* trigonal Cr2Se3 (P-31c, No. 163), under biaxial strain of +2% in the (0001) plane: GGA-PBEsol DOS near EF (about ±0.4 eV) 0.346 states/eV per atom, spin polarisation in the vicinity of the Fermi level 79.49 %, largest atomic spin magnetic moment 2.992 μB, elastic strain energy 5.571 meV per atom, ⟨σ∥⟩ (tension positive) 2.359 GPa; vs experiment: unstrained Cr2Se3 (R-3): ordered moment 2.6 μB (for Cr, 6.5 K, quoted from the magnetic structure study of Adachi et al.)
* NbW2C2N (Amm2): RPA@r2SCAN (remark: doubtful: it includes the strain energy of another functional's geometry) ΔHf -0.5 eV/atom
* tetragonal Pd6SrZr (P4/mmm, No. 123): r²SCAN modulus of rigidity 51.9 GPa, Young's modulus 136 GPa, Poisson ratio (ν) 0.31, volumetric mass density 9.82 g/cm^3, bulk modulus 122 GPa, universal anisotropy 0.18
* triclinic CaLaMnO6Sn (P1, No. 1): r2SCAN+U elastic constant C44 89.6 GPa, elastic constant C55 77.9 GPa, elastic constant C66 62.8 GPa, elastic constant C14 4.1 GPa, elastic constant C15 -10.8 GPa, elastic constant C16 -20.4 GPa
* monoclinic FMoO4Tm (C2/m, No. 12), sulfur atom occupying a fluorine lattice site, optimal growth conditions for forming the defect: r2SCAN with HSE06 band edges (remark: further charges may be stable) formation energy at the VBM for charge state +3 -5.01 eV, formation energy at the VBM for charge state +2 -3.33 eV, formation energy at the VBM for charge state +1 -1.14 eV, formation energy at the VBM for charge state 0 2.26 eV, formation energy at the VBM for charge state -1 5.63 eV
* hexagonal MnP2Ti6 (P-62m, No. 189): r²SCAN bare conduction-electron plasma energy Ep 2.60 eV, minimum principal-axis bare plasma energy ħω_p,min 1.90 eV, lowest plasmon energy ħω_pl 18.47 eV, plasmonic quality factor −ε1/ε2 at 633 nm 0.14, percentage of solar radiation absorbed by an opaque slab 41 %, visible light transmittance of a 10 nm film 23 %
* monoclinic GeS2 (C2/c, No. 15), carriers: holes: HSE06 with spin-orbit coupling where it matters, at 300 K hole density-of-states effective mass (HSE06) 3.05 m₀
* orthorhombic Au5Zn3 (Immm, No. 71): r²SCAN ΔHf -0.2 eV/atom
* tetragonal AcOPZn(100) surface (P4/nmm, No. 129), 18.3 Å thick film: GGA-PBEsol surface energy γ 0.9 J/m²
* tetragonal Ga4Sb2SnTe (I-42m, No. 121): GGA-PBEsol lowest zone-centre optic mode frequency (negative when imaginary) 47.80 cm-1
* orthorhombic Mg2MnN3 (Cmc21, No. 36): r2SCAN and HSE06 clamped-ion dielectric permittivity ε(∞) 6.41, ionic dielectric constant ε_ion 6.55, n 2.53, birefringence 0.189, R (below Eg) 0.188, electronic dipole polarizability 10.8 Å³ per formula unit
* Pb3SnS4 (Pmma): r²SCAN (remark: doubtful: the cells may differ in a second way, such as a distortion that only some of them made, so their differences needn't come from the stated change) energy relative to the Pmn21 ordering 7.377 meV per atom
* orthorhombic PdTi5 (Cmmm, No. 65), under uniaxial strain of +2% in the [100] direction: r²SCAN lowest zone-centre optic mode frequency (negative when imaginary) 52.48 cm-1
* cubic Cd3GeTe4(110) surface (P-43m, No. 215): r²SCAN surface energy γ 0.2 J/m²
* Ta2Nb5Co6 (R-3m), (10-11) surface, 12.6 Å film: GGA-PBEsol surface energy γ 3.2 J/m²
* BaTaSbS6 (P312): r2SCAN+rVV10 ratio of bulk to shear moduli (K/G) 3.64, longitudinal acoustic velocity 3.77 km s⁻¹, transverse sound velocity 1.69 km s⁻¹, mean sound velocity vm 1.90 km s⁻¹, Debye characteristic temperature 189 K, minimal lattice thermal conductivity (k_min) 0.44 W/(m K)
* rhombohedral Bi2Ge3SeTe5 (R3m, No. 160): vdW-DF3-opt1 average volume per atom 29 Å³/atom
* triclinic Ca2Fe3Ge4Ru(012) surface (P1, No. 1): r²SCAN surface energy γ 1.2 J/m²
* monoclinic BaCu2H6Rb2 (C2/m, No. 12): r²SCAN hole effective mass along [010] 1.2 m₀, mh* (9° from c) 9.7 m₀, m* of holes at 9° from the normal to (100) 20 m₀
* Sm3Ni3Sb4 (I-43d): r²SCAN (remark: 4f moments left out) magnetic moment per atom 0.0 μ_B/atom
* perovskite CrO3Tl: r2SCAN+U energy above the ground-state hull 50 meV per atom, volumetric mass density 9.11 g/cm^3, DFT+SOC formation energy -1.589 eV/atom
* hexagonal GeLiTb (P-62m, No. 189): r²SCAN percentage of solar radiation absorbed by an opaque slab 52 %, visible light transmittance of a 10 nm film 21 %, hyperbolic window width 0.00 eV, absorptive part ε2 of the interband dielectric function averaged from 800 to 2500 nm 12
* triclinic AsCaP2 (P-1, No. 2): r²SCAN absolute value of the nuclear quadrupole coupling constant of arsenic 224 MHz, frequency of the uppermost As NQR line 118 MHz
* dolomite-type B2O6SnSr, 600 K: r²SCAN cutoff frequency for 50% of the phonon heat transport in 100 nm grains 80 cm-1, cutoff frequency for 90% of the phonon heat transport in 100 nm grains 196 cm-1
* corundum-type Ga2O3: HSE calculated Eg^dir 4.886 eV; vs experiment: smallest direct gap 5.32 eV (corundum)
* CrAsO4 (Imma): r2SCAN+U effective DOS Nv (T = 300 K) 1.5e+21 cm^-3, VB1–VB2 splitting in the spin channel of the VBM 0.00 eV, ΔE to VB top of opposite spin 0.06 eV
* orthorhombic Fe2PdPt3 (Fddd, No. 70): r²SCAN elastic constant C44 93.4 GPa, elastic constant C55 46.2 GPa, elastic constant C66 97.3 GPa
* tetragonal AlAu3 (P4/mmm, No. 123): r²SCAN volumetric mass density 15.26 g/cm^3, average nearest-neighbor distance 2.859 Å, a 4.044 Å, length of lattice vector c 4.113 Å, average distance from the Au site to its 12 nearest neighbors 2.876 Å
* rhombohedral Co2MnSn4 (R-3m, No. 166): GGA-PBEsol bulk modulus B0 130 GPa
* orthorhombic Cs2Te3 (Cmc21, No. 36), arsenic atom occupying a tellurium lattice site, at (0, 0.28, 0.65), Wyckoff 4a: r2SCAN+rVV10 with HSE06 band edges (+1/0) thermodynamic transition level above the valence band edge 0.16 eV, (+1/0) thermodynamic transition level below the conduction band edge 1.00 eV, (0/-1) thermodynamic transition level above the valence band edge 1.13 eV, (0/-1) thermodynamic transition level below the conduction band edge 0.03 eV
* rhombohedral CPtTi3 (R-3c, No. 167): r²SCAN average volume per atom 14 Å³/atom
* monoclinic BiS6Y3 (P21/m, No. 11): r²SCAN ΔHf -1.9 eV/atom